Computed values

Q: What does r2SCAN give for a Tl_{Si} center (site 1 of 2) in orthorhombic FeSi2 (1 in 16)?
A: The unit-cell parameter a is 10.04 Å, the b-axis lattice constant is 7.797 Å, the length of lattice vector c is 7.849 Å, the mean distance between the dopant and its 9 nearest neighbours is 2.582 Å and the per-atom volume change ΔV/V_0 is 4.825 %.

Task: estimate the r2SCAN result for InGa3As4 in P3m1.
Answer: unit-cell parameter a 4.071 Å and length of lattice vector c 13.46 Å

Q: What does r2SCAN give for Al11Cr4 in P-1, No. 2 (at 8 GPa) (remark: doubtful: the cells may differ in a second way, such as a distortion that only some of them made, so their differences needn't come from the stated change)?
A: The unit-cell parameter a is 4.859 Å, the b-axis lattice constant is 5.015 Å, the length of lattice vector c is 8.741 Å, the calculated density is 4.145 g/cm³, the average distance from each atom to its closest neighbor is 2.458 Å and the minimum first-shell distance around Cr is 2.394 Å.

Task: estimate the HSE06 result for Pd3Si in Pnma, No. 62.
Answer: unit-cell parameter a 5.810 Å, b-axis lattice constant 7.558 Å and length of lattice vector c 5.254 Å
As measured, Pd3Si (Pnma) has a = 5.735, b = 7.555, c = 5.26 Å (diffraction, on the paper's own axes).

Task: estimate the HSE06 result for a Ga_{Mg} center (site 4 of 4) in ordered MgSe0.5Te0.5 in Cm, No. 8 (1 in 16).
Answer: unit-cell parameter a 14.54 Å, b-axis lattice constant 4.415 Å, length of lattice vector c 7.591 Å, mean distance between the dopant and its 4 nearest neighbours 2.705 Å and per-atom volume change ΔV/V_0 0.498 %

Task: estimate the PBEsol result for In7AuSr2 in Cmm2, No. 35.
Answer: unit-cell parameter a 6.581 Å, b-axis lattice constant 6.585 Å and length of lattice vector c 12.42 Å

Q: What does r2SCAN give for Ta5ZrB6 in C2/m, No. 12?
A: The unit-cell parameter a is 10.87 Å, the b-axis lattice constant is 3.275 Å, the length of lattice vector c is 9.265 Å, the calculated density is 11.80 g/cm³, the average distance from each atom to its closest neighbor is 2.293 Å and the conventional unit cell angle β is 115.2 degrees.

Task: estimate the r2SCAN result for 2H-SiC (+2.4% uniaxial strain along [1-100]).
Answer: unit-cell parameter a 3.127 Å, length of lattice vector c 5.039 Å, calculated density 3.166 g/cm³, average distance from each atom to its closest neighbor 1.891 Å, minimum first-shell distance around Si 1.891 Å and maximum distance from Si to its first-shell neighbors 1.909 Å
Experiment gives unstrained SiC (α (2H), P63mc) a density of 3.18 g/cm³ (single crystal, whiskers). Experiment gives unstrained SiC (α, hexagonal, P63mc) a = 3.082, c = 5.039 Å.

Task: estimate the r2SCAN result for Ni7AgCuSn3 in Imm2.
Answer: unit-cell parameter a 4.192 Å, b-axis lattice constant 4.196 Å, length of lattice vector c 18.21 Å, calculated density 9.727 g/cm³ and average distance from each atom to its closest neighbor 2.546 Å

Task: estimate the r2SCAN result for BiKSSe in R3m, No. 160.
Answer: unit-cell parameter a 4.204 Å, length of lattice vector c 22.65 Å, calculated density 5.161 g/cm³, average distance from each atom to its closest neighbor 2.974 Å and average distance d_avg from S to the 6 nearest atoms 3.034 Å

Q: What does r2SCAN give for a Mo_{Si} center in C40 WSi2 (1 in 18)?
A: The unit-cell parameter a is 4.628 Å, the length of lattice vector c is 6.595 Å, the mean distance between the dopant and its 10 nearest neighbours is 2.654 Å and the per-atom volume change ΔV/V_0 is 1.948 %.

Q: What does r2SCAN give for ZnMg6O7 in I4/mmm, No. 139 (+2.4% biaxial strain in the (110) plane)?
A: The unit-cell parameter a is 2.989 Å, the length of lattice vector c is 30.16 Å, the calculated density is 3.986 g/cm³, the average distance from each atom to its closest neighbor is 2.072 Å, the minimum first-shell distance around Zn is 2.072 Å and the maximum distance from Zn to its first-shell neighbors is 2.191 Å.

Task: estimate the PBEsol result for Al4CoRh5 in P4/mmm, No. 123.
Answer: unit-cell parameter a 2.950 Å, length of lattice vector c 14.92 Å, calculated density 8.713 g/cm³, average distance from each atom to its closest neighbor 2.547 Å and minimum nearest-neighbour distance 2.528 Å

Q: What does r2SCAN0 give for Ag2KSbS3 in P-1, No. 2?
A: The unit-cell parameter a is 6.808 Å, the b-axis lattice constant is 9.411 Å, the length of lattice vector c is 11.027 Å, the unit cell angle ∠(b, c) is 91.30 degrees, the unit cell parameter beta is 92.74 degrees and the γ is 90.17 degrees.

Q: What does r2SCAN+D3 give for Ga2EuSe4 in Fddd, No. 70?
A: The unit-cell parameter a is 12.747 Å, the b-axis lattice constant is 21.223 Å and the length of lattice vector c is 21.428 Å.
Experiment gives it a = 12.736, b = 21.336, c = 21.579 Å (diffraction, on the paper's own axes).

Task: estimate the r2SCAN result for GeTe2 in Fdd2, No. 43 (+3% biaxial strain in the (001) plane).
Answer: unit-cell parameter a 13.98 Å, b-axis lattice constant 26.73 Å, length of lattice vector c 7.622 Å, calculated density 4.586 g/cm³, average distance from each atom to its closest neighbor 2.607 Å and minimum first-shell distance around Ge 2.600 Å

Q: What does AM05 give for D022 Ni3V?
A: The unit-cell parameter a is 3.477 Å and the length of lattice vector c is 7.103 Å.
Experimentally, Ni3V (I4/mmm) has a = 3.542, c = 7.173 Å (D022).

Q: What does r2SCAN give for Al2Ag2La in I4/mmm, No. 139 (+2% uniaxial strain along [110])?
A: The unit-cell parameter a is 4.567 Å, the length of lattice vector c is 10.38 Å, the calculated density is 6.269 g/cm³, the average distance from each atom to its closest neighbor is 2.767 Å, the minimum first-shell distance around La is 3.437 Å and the maximum distance from La to its first-shell neighbors is 3.512 Å.

Task: estimate the r2SCAN+D3(BJ) result for C8H26Al2N4 in P-1, No. 2.
Answer: unit-cell parameter a 6.061 Å, b-axis lattice constant 6.792 Å, length of lattice vector c 8.497 Å, calculated density 1.181 g/cm³, average distance from each atom to its closest neighbor 1.180 Å and minimum first-shell distance around Al 1.589 Å

Task: estimate the r2SCAN result for SnNb4C2P in P-6m2, No. 187.
Answer: unit-cell parameter a 3.279 Å and length of lattice vector c 12.72 Å

Q: What does r2SCAN give for Ru12Zr2Si7 in P-6, No. 174?
A: The unit-cell parameter a is 9.445 Å and the length of lattice vector c is 3.888 Å.

Task: estimate the r2SCAN result for PdPt7 in Fm-3m, No. 225.
Answer: unit-cell parameter a 7.869 Å, calculated density 20.07 g/cm³ and average distance from each atom to its closest neighbor 2.782 Å

Q: What does r2SCAN give for GaNiSc in P-62m, No. 189 (+1.5% uniaxial strain along [1-100])?
A: The unit-cell parameter a is 6.864 Å, the length of lattice vector c is 3.449 Å, the calculated density is 6.196 g/cm³, the average distance from each atom to its closest neighbor is 2.557 Å, the minimum first-shell distance around Ga is 2.452 Å and the maximum distance from Ga to its first-shell neighbors is 3.081 Å.

Task: estimate the r2SCAN result for Ga3ZrHf2 in Cmmm, No. 65 (+2.25% biaxial strain in the (001) plane).
Answer: unit-cell parameter a 4.342 Å, b-axis lattice constant 13.06 Å, length of lattice vector c 3.954 Å, calculated density 9.738 g/cm³, average distance from each atom to its closest neighbor 2.923 Å and minimum first-shell distance around Zr 2.936 Å